Calculated properties

Compound, Space group, Functional, Result, expt.
C5H7ClN2O3S, P21/c, DFT-HSE06, theoretical least direct gap 5.10 eV; theoretical band gap with spin-orbit coupling 5.09 eV, -
RbSnO(AsO4), Pna21, DFT-HSE06, theoretical least direct gap 4.21 eV; theoretical band gap with spin-orbit coupling 4.21 eV; theoretical least direct gap with spin-orbit coupling 4.21 eV, -
SrB₂Br₈, C2/c, DFT-HSE06, theoretical least direct gap 5.62 eV; theoretical band gap with spin-orbit coupling 5.46 eV, -
In₅CuTe₈, C2, DFT-HSE06, theoretical least direct gap 0.97 eV; theoretical band gap with spin-orbit coupling 0.78 eV; theoretical least direct gap with spin-orbit coupling 0.78 eV, "In5CuTe8 (alloy, I-42m): band gap 0.94 eV (UV-vis absorption)"
PdZnF₆, R-3, DFT-HSE06, theoretical least direct gap 3.92 eV; theoretical band gap with spin-orbit coupling 3.92 eV, -
Ba5Ta4O15, P-3m1, GW (G0W0 from r2SCAN), theoretical least direct gap 5.12 eV; quasiparticle weight at valence top 0.76; quasiparticle weight at conduction bottom 0.81; theoretical band gap with spin-orbit coupling 4.98 eV; theoretical least direct gap with spin-orbit coupling 5.00 eV, "band gap 3.98 eV (powder, UV-vis diffuse reflectance)"
Ba3AlN3, P63/m, DFT-r2SCAN, theoretical least direct gap 0.65 eV; theoretical band gap with spin-orbit coupling 0.56 eV, -
ordered AlSb₀.₅P₀.₅, I-42d, DFT-HSE06, theoretical least direct gap 1.81 eV, -
MnNa₂S₃, C2/m, DFT-HSE06, theoretical least direct gap 1.60 eV, -
Na₂RbB₆O₁₀Cl, P2₁2₁2₁, DFT-HSE06, theoretical least direct gap 6.82 eV; theoretical band gap with spin-orbit coupling 6.82 eV, -
AgTlSeO₄, I-4, DFT-HSE06, theoretical least direct gap 4.32 eV; theoretical band gap with spin-orbit coupling 3.82 eV; theoretical least direct gap with spin-orbit coupling 4.05 eV, -
Ti₂O₆P, C2/m, DFT-HSE06, theoretical least direct gap 2.15 eV, -
orthorhombic calcium zirconate, -, rev-vdW-DF2, theoretical least direct gap 4.04 eV, -
YCl₃·6H₂O, P2/c, DFT-HSE06, theoretical least direct gap 7.05 eV; theoretical band gap with spin-orbit coupling 7.05 eV, -
magnesium antimonide, C2/m, DFT-HSE06, theoretical least direct gap 1.35 eV; theoretical band gap with spin-orbit coupling 0.73 eV; theoretical least direct gap with spin-orbit coupling 1.31 eV, "Mg3Sb2 (hexagonal, P-3m1): band gap 0.82 eV"
Sc₂SeS₂, Immm, GW (G0W0 from r2SCAN), theoretical least direct gap 3.04 eV; quasiparticle weight at valence top 0.76; quasiparticle weight at conduction bottom 0.75; theoretical band gap with spin-orbit coupling 2.54 eV; theoretical least direct gap with spin-orbit coupling 3.03 eV, -
Na₂Mn(SeO₄)₂·2H₂O, P2₁/c, r2SCAN+U, theoretical least direct gap 2.98 eV, -
Lu2S2BrCl, Pmm2, DFT-HSE06, theoretical least direct gap 3.83 eV; theoretical band gap with spin-orbit coupling 3.76 eV, -
AlCsSiO₄, Pna2₁, DFT-HSE06, theoretical least direct gap 6.40 eV; theoretical band gap with spin-orbit coupling 6.40 eV, -
Ag₃FrF₆, P1, DFT-HSE06, theoretical least direct gap 2.23 eV; theoretical band gap with spin-orbit coupling 2.19 eV, -
CeTlBr₄, C2/c, DFT-HSE06, theoretical least direct gap 4.27 eV, -
MoBaO₃, Cm, r2SCAN+U, theoretical least direct gap 1.01 eV, -
PaCoSrO₅, C2/c, DFT-HSE06, theoretical least direct gap 3.08 eV; theoretical band gap with spin-orbit coupling 3.01 eV, -
Pb₂AgK₃O₆, C2/m, DFT-HSE06, theoretical least direct gap 1.42 eV; theoretical band gap with spin-orbit coupling 1.28 eV; theoretical least direct gap with spin-orbit coupling 1.42 eV, -
Au₂AgF₈, P2₁/c, DFT-HSE06, theoretical least direct gap 2.27 eV; theoretical band gap with spin-orbit coupling 2.16 eV, -
Pa₂Se₄Br, Ima2, DFT-HSE06, theoretical least direct gap 1.20 eV, -
ZnCoF5, P-1, DFT-HSE06, theoretical least direct gap 3.69 eV, -
K₃PS₃, P2₁3, DFT-HSE06, theoretical least direct gap 3.68 eV; theoretical band gap with spin-orbit coupling 3.57 eV, -
PuYTl₂S₄, P2/m, DFT-HSE06, theoretical least direct gap 2.27 eV, -
SnSeS, P6₃mc, DFT-HSE06, theoretical least direct gap 1.80 eV; theoretical band gap with spin-orbit coupling 1.32 eV; theoretical least direct gap with spin-orbit coupling 1.78 eV, "SnSeS (alloy, P-3m1): band gap 1.59 eV (nanostructure, diffuse reflectance)"
ordered Cs₀.₇₅Li₀.₂₅F, C2/m, DFT-HSE06, theoretical least direct gap 7.82 eV; theoretical band gap with spin-orbit coupling 7.76 eV, -
CdYbK₂As₂, P-4m2, DFT-HSE06, theoretical least direct gap 1.08 eV; theoretical band gap with spin-orbit coupling 0.61 eV; theoretical least direct gap with spin-orbit coupling 0.67 eV, -